DFT results

2H-ZnS, biaxially strained by -3% in the (11-20) plane by GGA-PBEsol => bulk modulus K 90 GPa; vs expt.: unstrained ZnS (P63mc): bulk modulus = 80 GPa (energy-dispersive x-ray diffraction in a diamond anvil cell)
Ge₅As₄ (C2/m) by r²SCAN => bulk modulus K 22 GPa
AlB2-type TaB2 (P6/mmm) by GGA-PBEsol => bulk modulus K 320 GPa; vs expt.: bulk modulus = 336.3 GPa (AlB2-type hexagonal, powder, equation of state from high-pressure X-ray diffraction)
TaRhAl₂ (P4/mmm) by r²SCAN => bulk modulus K 184 GPa
NaCdSi (P4/nmm) by GGA-PBEsol => bulk modulus K 36 GPa
Li₃Ta₃Se₄S₂ (R3m) by r²SCAN => bulk modulus K 80 GPa
LaCu2 (P6/mmm), on the lattice of LaGa2 by GGA-PBEsol => bulk modulus K 42 GPa
MgZnO₂ (Pna2₁) by GGA-PBE => bulk modulus K 121 GPa
IrO₂ (P4₂/mnm), under 9 GPa pressure by GGA-PBEsol => bulk modulus K 343 GPa
ferruccite (NaBF₄) (Cmcm) by r²SCAN => bulk modulus K 29 GPa
wurtzite MgSe (P63mc) by GGA-PBEsol => bulk modulus K 48 GPa; vs expt.: MgSe (Fm-3m): bulk modulus = 62.8 GPa (powder, energy-dispersive X-ray diffraction under pressure)
ZnSiN₂ (R-3m), biaxially strained by -0.8% in the (0001) plane by GGA-PBEsol => bulk modulus K 267 GPa
AgCuIn (F-43m) by r²SCAN => bulk modulus K 81 GPa
Pt3Tl4Bi2 (I4/mcm) by r²SCAN => bulk modulus K 75 GPa
K₈SeS₃ (Pm-3m) by GGA-PBEsol => bulk modulus K 20 GPa
VSbO₄ (I4₁md) by r2SCAN+U => bulk modulus K 217 GPa
NaPb (P4/mmm) by PET-OMAD-S (machine-learned potential) => bulk modulus K 26 GPa
Rb₄Pb₃Sn (P-43n) by r2SCAN+rVV10 => bulk modulus K 13 GPa
rock-salt PbSe (Fm-3m) by DFT-LDA => bulk modulus K 59 GPa; vs expt.: bulk modulus = 54 GPa (cubic, from single-crystal elastic constants)
B₂NP (I-42d) by SevenNet-0 (machine-learned potential) => bulk modulus K 170 GPa
TiTaCN (P4/mmm) by r²SCAN => bulk modulus K 316 GPa
monoclinic CeNbO₄ by r²SCAN => bulk modulus K 117 GPa
Al2Ga2SbAs3 (Cmm2) by r²SCAN => bulk modulus K 68 GPa
ScAu4 (I4/m) by GGA-PBEsol => bulk modulus K 157 GPa
Ga₂AlAs₂Sb (I-4m2) by PET-OMAD-S (machine-learned potential) => bulk modulus K 58 GPa
AlRu (P6₃/mmc), constrained to the AlCu lattice by r²SCAN => bulk modulus K 253 GPa; vs expt.: unstrained AlRu (Pm-3m): bulk modulus = 208 GPa (polycrystal, experimental column of Table 8)
Sc₄AgRh₃ (Im-3m) by PET-OMAD-S (machine-learned potential) => bulk modulus K 127 GPa
B₂PSb (R3m), biaxially strained by +1% in the (0001) plane by GGA-PBEsol => bulk modulus K 120 GPa
Hf3AlB8 (P6/mmm) by PET-OMAD-S (machine-learned potential) => bulk modulus K 228 GPa
ZnFeBTe₄O₁₂ (I2₁2₁2₁) by r2SCAN+U => bulk modulus K 30 GPa
BaLa(BO₃)(CO₃) (P2₁/m) by r²SCAN => bulk modulus K 73 GPa
Nd₃NbO₇ (Cmc2₁) by r²SCAN => bulk modulus K 126 GPa